Simulation summary

[DFT-HSE06] rhombohedral MgNa3K3Br8 (R-3m): calculated E_gap = 5.4 eV
[DFT-r2SCAN] cubic magnesium nitrate (Pa-3): average electron effective mass = 31.00 m_e
[DFT-HSE06] Fe6SiGe2 (P-62m), (10-10) surface, 5.6 Å film: E_vac − EF = 4.6 eV
[DFT (LDA)] rhombohedral mercuric hexafluorosilicate (R-3): V/N = 11 A^3/atom
[r2SCAN with HSE06 band edges] wurtz-stannite CdCu2SiS4, H interstitial defect, under the most favorable growth conditions for the defect: E_form at the VBM (q = +1) = 0.84 eV, E_form at the VBM (q = -1) = 3.30 eV
[DFT-HSE06] HgZnS2 (P-4m2), Zn vacancy (remark: further charges may be stable): (4+/2+) CTL above the VBM = 0.31 eV, (4+/2+) CTL below the CBM = 1.23 eV, (2+/2-) CTL above the VBM = 0.69 eV, (2+/2-) CTL below the CBM = 0.84 eV
[PBEsol, at 300 K with vibrations, on the crystal relaxed again in that] θ-copper dialuminide (I4/mcm): V/N = 15 A^3/atom [experiment: volume = 14.96 Å³/atom (diffraction)]
[DFT-r2SCAN] monoclinic Zn4Au2Ag (P21/m): enthalpy of formation = -0.1 eV atom⁻¹
[DFT-r2SCAN] orthorhombic Ga3Zn3Nb2 (Fmmm), spin-orbit: if heavy: lowest principal value of ρe-ph at 300 K from r2SCAN with any correction for spin-orbit interaction = 12.08 μΩ-cm, maximum-to-minimum directional resistivity ratio from r2SCAN with any spin-orbit coupling correction = 1.09, Ziman resistivity ρe-ph at T = 77 K (r²SCAN plus SOC correction, if any) = 1.81 μΩ-cm, temperature coefficient of the phonon-limited resistivity at 300 K (r2SCAN, with any spin-orbit correction) = 0.366 % per K, electron Drude lifetime τD at T = 300 K from r2SCAN, with spin–orbit correction if any = 14.8 fs, unscreened plasma frequency (r2SCAN, spin-orbit corrected where applicable) = 5.10 eV
[PET-OMAD-S+D3(BJ) (machine-learned potential)] 36H-SiC (P3m1), +1% biaxial strain in the (0001) plane, other dimensions held: strain energy = 3.744 meV/atom, average in-plane stress (tensile positive) = 5.763 GPa
[DFT-r2SCAN] monoclinic Ti2HfSe6 (C2/m): enthalpy of formation = -1.1 eV atom⁻¹
[DFT-r2SCAN] orthorhombic Al2AgBa (Cmcm): DOS at EF = 0.47 per eV per atom
[r2SCAN+DMFT at 600 K with a fixed double counting] tetragonal CrHf4C5 (I4/m), double counting: fixed, bands: r2scan, kelvin: 600: minimum of the magnetic-ion character at the VBM and at the CBM (DMFT, 0 if gapless or if the gap is set by a wide band) = 0.00 %
[DFT-PBEsol] tetragonal HgCs2GeSe4 (I-42m): lowest Γ-point phonon frequency excluding acoustic modes (imaginary reported as negative) = 34.51 cm^-1, average high-frequency dielectric constant = 5.918, polarization-averaged long-wavelength refractive index = 2.433, birefringence (ne − no) = 0.433
[DFT-r2SCAN] cubic Cr4InNiSe8 (F-43m), calculated at 600 K: cubic anharmonic force as a percentage of the harmonic force at classical thermal displacements = 26, four-phonon scattering as a percentage of all scattering of heat-carrying phonons = 14, Wigner coherence term as a percentage of total κL = 6
[r2SCAN+rVV10] monoclinic NbAuMnS4 (P2/m): site magnetic moment (max.) = 3.94 μB, magnetization = 0.37 T, unsigned degree of spin polarisation at EF = 83 %, energy advantage of parallel spin alignment over the best alternative arrangement = 7 meV per magnetic atom
[HSE06+D3] trigonal PtLaI (P-3m1), +2.25% biaxial strain parallel to (0001), zero out-of-plane strain: calculated E_gap = 1.3 eV
[r2SCAN shifted to the HSE06 gap] CrW2TeO12 (P1): zero-frequency electronic refractive index = 2.32, optical permittivity ε_opt = 5.41, refractive index at 589 nm = 2.45, double refraction at long wavelengths = 0.167, refractive-index anisotropy at 589 nm = 0.208, Abbe number = 13
[DFT-r2SCAN] monoclinic yttrium disulfide (C2/m): V/N = 23 A^3/atom
[r2SCAN+U] orthorhombic CaNi2FeP3O12 (Imma), calculated at 600 K: frequency at which the normalised accumulated lattice thermal conductivity for 100 nm crystallites reaches 50% = 79 cm^-1, frequency at which the normalised accumulated lattice thermal conductivity for 100 nm crystallites reaches 90% = 457 cm^-1
[DFT-HSE06] rhombohedral V2Sr3S8 (R-3m): calculated E_gap = 1.8 eV
[r2SCAN+rVV10] CsP7 (Pbcm): average Bader charge of Cs = 0.81 e, average Bader charge of P = -0.12 e
[r2SCAN+rVV10] (HfO2)0.57(MgO)0.43 glass (remark: a learned potential made the glass): density = 7.46 g/cc
[DFT-r2SCAN] cubic MnFe2Si (Fm-3m): free-carrier plasma energy without interband screening = 3.12 eV, energy of the lowest-lying plasmon = 21.92 eV, total solar absorptance of an opaque surface = 46 %, luminous transmittance of a 10 nm thick film = 20 %, avg. Im ε_inter for λ from 800 to 2500 nm = 29
[DFT-r2SCAN] PdAg3 (I4/mmm): ρab (phonon-limited, 300 K) = 1.813 μΩ-cm, phonon resistivity ρph parallel to c at T = 300 K = 1.530 μΩ-cm, electron-phonon coupling constant λ = 0.088, electronic MFP λe (T = 300 K) = 63.68 nm
[DFT-HSE06] orthorhombic ZrSSe (Pnma): enthalpy of formation = -1.6 eV atom⁻¹
[r2SCAN+rVV10] monoclinic Hg2O4N (P21/c): shear modulus = 11.6 GPa, elastic modulus (E) = 32.0 GPa, transverse contraction ratio = 0.38, density = 7.75 g/cc, bulk modulus −V(∂P/∂V) = 37.6 GPa, universal elastic anisotropy index = 1.5
[r2SCAN+rVV10] monoclinic LiNO2·H2O (P21/c): average electron effective mass = 8.40 m_e
[DFT-r2SCAN] tetragonal CuYOSe (P4/nmm): E above hull = 13 meV/atom, energy of cohesion = 5.53 eV atom⁻¹, density = 6.27 g/cc
[DFT-r2SCAN] HfZr3CN3 (Pm-3m): wavelength of the reflectance dip = 440 nm, reflectance R(λ_dip) = 12 %
[r2SCAN with HSE06 band edges] aluminum nitride, P substituting for N: luminescence band width at 300 K for capture of an electron by the defect with charge +1 = 0.57 eV
[DFT-r2SCAN] rhombohedral AlMo2C (R3m): spectral reflectance R(λ) at 450 nm = 44 %, spectral reflectance R(λ) at 550 nm = 46 %, spectral reflectance R(λ) at 633 nm = 55 %, spectral reflectance R(λ) at 650 nm = 56 %